Computed values

Within r2SCAN+rVV10, CsNb$_2$I$_7$ (Fdd2) is found to have a mass per unit volume of 5.39 g/cm³, an E$_{hull}$ (compound itself excluded from the hull) of 46 meV atom⁻¹ and an atomization energy per atom of 3.29 eV per atom.

Ta7V2O9 (P2/m) was studied in DFT-PBE, where its mass per unit volume equals 11.46 g/cm³, its E$_{hull}$ (compound itself excluded from the hull) equals 34 meV atom⁻¹, its atomization energy per atom equals 7.29 eV per atom and its DOS at E$_F$ equals 0.42 per eV per atom.

Within DFT-PBEsol, chalcopyrite silver gallium telluride is found to have a mass per unit volume of 6.024 g/cm³, a ⟨d$_{NN}$⟩ of 2.663 Å, an a-axis lattice constant of 6.270 Å, a unit-cell edge length c of 12.14 Å and a mean Ga–neighbor distance (4 nearest neighbors) of 2.638 Å. Experimentally, it has a density of 6.08 g/cm³ (chalcopyrite, 298 K) and a = 6.29, c = 11.94 Å.

Within r2SCAN+rVV10, BaAgSF (P4/nmm) is found to have a mass per unit volume of 5.95 g/cm³, an E$_{hull}$ (compound itself excluded from the hull) of -53 meV atom⁻¹ and an atomization energy per atom of 4.64 eV per atom.

Within DFT-HSE06, BaAuSb (P6$_3$/mmc) is found to have a mass per unit volume of 8.10 g/cm³.

Within optB86b-vdW, BiCuO$_2$ (P2$_1$/m) is found to have a mass per unit volume of 7.79 g/cm³ and an E$_{hull}$ (compound itself excluded from the hull) of 25 meV atom⁻¹.

Within r2SCAN+rVV10, Hg$_3$Te$_2$IBr (C2/m) is found to have a mass per unit volume of 7.61 g/cm³, an E$_{hull}$ (compound itself excluded from the hull) of 3 meV atom⁻¹ and an atomization energy per atom of 1.80 eV per atom. As measured, Hg3Te2IBr (monoclinic) has a density of 7.585 g/cm³ (calculated from lattice parameters, X-ray density).

Within DFT-r2SCAN, norsethite barium magnesium carbonate (R-3m) is found to have a mass per unit volume of 3.86 g/cm³ and an atomization energy per atom of 5.93 eV per atom. Measurements on BaMg(CO3)2 (norsethite, R32) find a density of 3.838 g/cm³ (298 K, X-ray).

CuSe$_2$S$_7$ (C2) (spin-restricted) was studied in DFT-PBE, where its mass per unit volume equals 1.99 g/cm³ and its atomization energy per atom equals 2.99 eV per atom.

lanthanum dioxycarbonate (Cmcm) was studied in DFT-r2SCAN, where its mass per unit volume equals 5.33 g/cm³, its E$_{hull}$ (compound itself excluded from the hull) equals 22 meV atom⁻¹ and its atomization energy per atom equals 6.74 eV per atom.

CdZn3S4 (P-43m) was studied in r2SCAN+rVV10, where its mass per unit volume equals 4.39 g/cm³, its E$_{hull}$ (compound itself excluded from the hull) equals 17 meV atom⁻¹ and its atomization energy per atom equals 3.24 eV per atom.

Na$_5$Fe$_4$(O$_2$)(PO$_4$)$_5$ (C2) was studied in r2SCAN+U, where its mass per unit volume equals 2.90 g/cm³ and its E$_{hull}$ (compound itself excluded from the hull) equals 74 meV atom⁻¹.

Within DFT-r2SCAN, Co$_7$Ge (Cmmm) is found to have a mass per unit volume of 8.94 g/cm³, an atomization energy per atom of 4.62 eV per atom and a DOS at E$_F$ of 0.84 per eV per atom.

Within r2SCAN+D4, Si$_2$NH$_7$ (P2$_1$) is found to have a mass per unit volume of 1.15 g/cm³ and an E$_{hull}$ (compound itself excluded from the hull) of 67 meV atom⁻¹.

Sc$_2$AsI$_2$ (P-3m1) was studied in DFT (LDA), where its mass per unit volume equals 5.38 g/cm³ and its DOS at E$_F$ equals 0.32 per eV per atom.

Fe$_3$IrN (Pm-3m) was studied in DFT-r2SCAN, where its mass per unit volume equals 10.97 g/cm³, its E$_{hull}$ (compound itself excluded from the hull) equals 97 meV atom⁻¹, its atomization energy per atom equals 5.25 eV per atom and its DOS at E$_F$ equals 0.70 per eV per atom.